First-principles data

* tetragonal copper(I) vanadate (space group I-42m, tetragonal): r2SCAN+U mass per unit volume 5.52 g/cc
* orthorhombic yttrium oxyhydroxide (space group Pnma, orthorhombic): r2SCAN+rVV10 mass per unit volume 4.72 g/cc, formation energy with respect to competing phases 32 meV atom⁻¹, cohesive energy E_c 5.98 eV atom⁻¹
* rhombohedral YAgS₂ (space group R-3m, rhombohedral): r2SCAN mass per unit volume 5.05 g/cc, formation energy with respect to competing phases 38 meV atom⁻¹
* tetragonal TbIrSi₃ (space group I4mm, tetragonal): PBE mass per unit volume 8.35 g/cc, formation energy with respect to competing phases -15 meV atom⁻¹, total DOS at the Fermi energy 0.28 per eV per atom
* triclinic Cs₃Mo₅S₁₀F₃ (space group P-1, triclinic): r2SCAN+rVV10 mass per unit volume 4.71 g/cc, formation energy with respect to competing phases 41 meV atom⁻¹, cohesive energy E_c 4.63 eV atom⁻¹
* hexagonal palladium monotelluride: PBEsol mass per unit volume 9.247 g/cc, mean NN distance 2.781 Å, cell length a 4.158 Å, lattice parameter c 5.612 Å, Pd-site bond length averaged over the 8 nearest neighbours 2.787 Å; vs measured: density = 9.18 g/cm³ (kotulskite, nickeline type), a = 4.152, c = 5.672 Å (diffraction)
* hexagonal ScMnSb (space group P-62m, hexagonal): r2SCAN mass per unit volume 6.10 g/cc, formation energy with respect to competing phases 77 meV atom⁻¹, cohesive energy E_c 3.94 eV atom⁻¹, total DOS at the Fermi energy 0.41 per eV per atom
* triclinic TlSbSe₂ (space group P-1, triclinic): r2SCAN+rVV10 mass per unit volume 6.92 g/cc, formation energy with respect to competing phases 13 meV atom⁻¹, cohesive energy E_c 3.01 eV atom⁻¹
* RbCd6 (space group P-31m): r2SCAN+rVV10 mass per unit volume 6.08 g/cc, formation energy with respect to competing phases 65 meV atom⁻¹, cohesive energy E_c 1.29 eV atom⁻¹, total DOS at the Fermi energy 0.24 per eV per atom
* triclinic Na₃CrO₃F₃ (space group P1, triclinic): r2SCAN+rVV10 mass per unit volume 3.11 g/cc, formation energy with respect to competing phases 71 meV atom⁻¹, cohesive energy E_c 4.26 eV atom⁻¹
* orthorhombic RhCuGa₂ (space group Cmme, orthorhombic): r2SCAN mass per unit volume 9.46 g/cc, formation energy with respect to competing phases -17 meV atom⁻¹, cohesive energy E_c 4.23 eV atom⁻¹, total DOS at the Fermi energy 0.11 per eV per atom
* hexagonal RaThN₂ (space group P6₃/mmc, hexagonal): r2SCAN mass per unit volume 9.86 g/cc, formation energy with respect to competing phases -40 meV atom⁻¹, cohesive energy E_c 5.53 eV atom⁻¹
* orthorhombic SrZrTiO₅ (space group Pmn2₁, orthorhombic): r2SCAN mass per unit volume 4.92 g/cc, cohesive energy E_c 6.74 eV atom⁻¹
* Mg3InSb3 (space group P2/m): r2SCAN mass per unit volume 4.19 g/cc, cohesive energy E_c 2.55 eV atom⁻¹
* tetragonal CeIr₂B₂C (space group I4/mmm, tetragonal): PBE mass per unit volume 12.05 g/cc, formation energy with respect to competing phases -13 meV atom⁻¹, cohesive energy E_c 7.17 eV atom⁻¹, total DOS at the Fermi energy 0.54 per eV per atom
* orthorhombic Cu₂Be₇Te₈ (space group Imm2, orthorhombic): r2SCAN mass per unit volume 5.28 g/cc, formation energy with respect to competing phases 104 meV atom⁻¹, cohesive energy E_c 3.38 eV atom⁻¹
* La2GeBr2 (space group R-3m): r2SCAN+D4 mass per unit volume 4.98 g/cc, formation energy with respect to competing phases -10 meV atom⁻¹
* tetragonal ordered K₀.₅Na₀.₅AuH₃ (space group P4/nmm, tetragonal): r2SCAN mass per unit volume 5.94 g/cc, formation energy with respect to competing phases 32 meV atom⁻¹, cohesive energy E_c 2.46 eV atom⁻¹
* tetragonal GdMo₄C₄ (space group I4/m, tetragonal): r2SCAN mass per unit volume 8.53 g/cc, formation energy with respect to competing phases -21 meV atom⁻¹, cohesive energy E_c 6.59 eV atom⁻¹, total DOS at the Fermi energy 0.51 per eV per atom
* tetragonal FeW₂O₆ (space group P4₂/mnm, tetragonal): r2SCAN mass per unit volume 8.76 g/cc, formation energy with respect to competing phases 42 meV atom⁻¹, cohesive energy E_c 6.22 eV atom⁻¹
* tetragonal Y₂ScZrSb₂ (space group P-4m2, tetragonal): r2SCAN mass per unit volume 6.02 g/cc, formation energy with respect to competing phases 7 meV atom⁻¹, cohesive energy E_c 4.82 eV atom⁻¹, total DOS at the Fermi energy 0.57 per eV per atom
* cubic KV₂F₆ (space group Fm-3m, cubic): r2SCAN mass per unit volume 3.34 g/cc, cohesive energy E_c 4.93 eV atom⁻¹, total DOS at the Fermi energy 0.53 per eV per atom
* monoclinic Y₁₁Sc₂Ni₆ (space group Cm, monoclinic): r2SCAN mass per unit volume 5.04 g/cc, formation energy with respect to competing phases 76 meV atom⁻¹, cohesive energy E_c 4.47 eV atom⁻¹, total DOS at the Fermi energy 1.12 per eV per atom
* orthorhombic UO₂(OH) (space group Pna2₁, orthorhombic): r2SCAN+rVV10 mass per unit volume 7.18 g/cc, formation energy with respect to competing phases 47 meV atom⁻¹, cohesive energy E_c 6.11 eV atom⁻¹
* Rb3MgH5 (space group I4/mcm): r2SCAN mass per unit volume 2.48 g/cc, formation energy with respect to competing phases 15 meV atom⁻¹, cohesive energy E_c 2.03 eV atom⁻¹
* monoclinic KSbBr₂F₂ (space group P2/c, monoclinic): r2SCAN+rVV10 mass per unit volume 3.78 g/cc, formation energy with respect to competing phases 55 meV atom⁻¹, cohesive energy E_c 3.32 eV atom⁻¹
* LiBTe2 (space group I-42d): r2SCAN+rVV10 mass per unit volume 4.89 g/cc, formation energy with respect to competing phases 176 meV atom⁻¹, cohesive energy E_c 3.50 eV atom⁻¹
* rhombohedral InSbSe₂ (space group R3m, rhombohedral): r2SCAN mass per unit volume 5.63 g/cc, cohesive energy E_c 2.80 eV atom⁻¹
* rhombohedral Nb₉Cu (space group R-3m, rhombohedral): PBEsol mass per unit volume 8.78 g/cc, total DOS at the Fermi energy 1.32 per eV per atom
* hexagonal LaGaSi (space group P-6m2, hexagonal): r2SCAN mass per unit volume 5.83 g/cc, formation energy with respect to competing phases 13 meV atom⁻¹, cohesive energy E_c 4.61 eV atom⁻¹, total DOS at the Fermi energy 0.24 per eV per atom
* hexagonal LiNb₃O₂N₂ (space group P6₃/mmc, hexagonal): r2SCAN mass per unit volume 7.08 g/cc, formation energy with respect to competing phases 24 meV atom⁻¹, cohesive energy E_c 6.47 eV atom⁻¹, total DOS at the Fermi energy 0.14 per eV per atom
* rhombohedral calcium cyanamide (space group R-3m, rhombohedral): r2SCAN mass per unit volume 2.30 g/cc, formation energy with respect to competing phases -453 meV atom⁻¹, cohesive energy E_c 5.84 eV atom⁻¹; vs measured: density = 2.29 g/cm³ (hexagonal, 298 K)